DFT results

We ran BLYP+D3 on In3AlAs4 (Cm) and found that its average volume per atom is 28 Å3/atom.
We ran HSE06 hybrid DFT on Sn2PbSe3 (Immm, #71) (under biaxial strain of +2.25% in the (001) plane) and found that its average volume per atom is 29 Å3/atom.
When PtMoNb14 (P4/mmm, #123) is calculated with r2SCAN meta-GGA, the average volume per atom is 18 Å3/atom.
When CsAlH2 (Cmcm) is calculated with PET-OMat-S+D3(BJ) (machine-learned potential), the average volume per atom is 23 Å3/atom.
We ran DFT (PBEsol) on Cd2Tl3Cl7 (I4/mmm, #139) and found that its average volume per atom is 28 Å3/atom.
We ran r2SCAN meta-GGA on Hf3Ti2Sn3 (P63/mcm) and found that its average volume per atom is 20 Å3/atom.
In experiments on CdS (F-43m) at ambient pressure, the volume is 24.81 Å³/atom (diffraction). When rock-salt CdS (Fm-3m) (at 2.5 GPa) is calculated with SevenNet-0 (machine-learned potential), the average volume per atom is 20 Å3/atom.
When SnLa8Sb5 (I-4, #82) is calculated with r²SCAN+rVV10, the average volume per atom is 33 Å3/atom.
We ran r2SCAN meta-GGA on BaSrNi2P2 (P-3m1) and found that its average volume per atom is 21 Å3/atom.
When AlO2H (Pmn21) is measured, the volume is 7.05 Å³/atom (diffraction). When AlO2H (Pmn21, #31) is calculated with revTPSS, the average volume per atom is 7 Å3/atom.
When Zn3GeP2Se2 (Pm, #6) is calculated with r²SCAN+rVV10, the average volume per atom is 21 Å3/atom.
Experiment gives BaFI (P4/nmm) a volume of 28.74 Å³/atom (diffraction). When matlockite-type BaFI (P4/nmm) is calculated with DFT-LDA, the average volume per atom is 27 Å3/atom.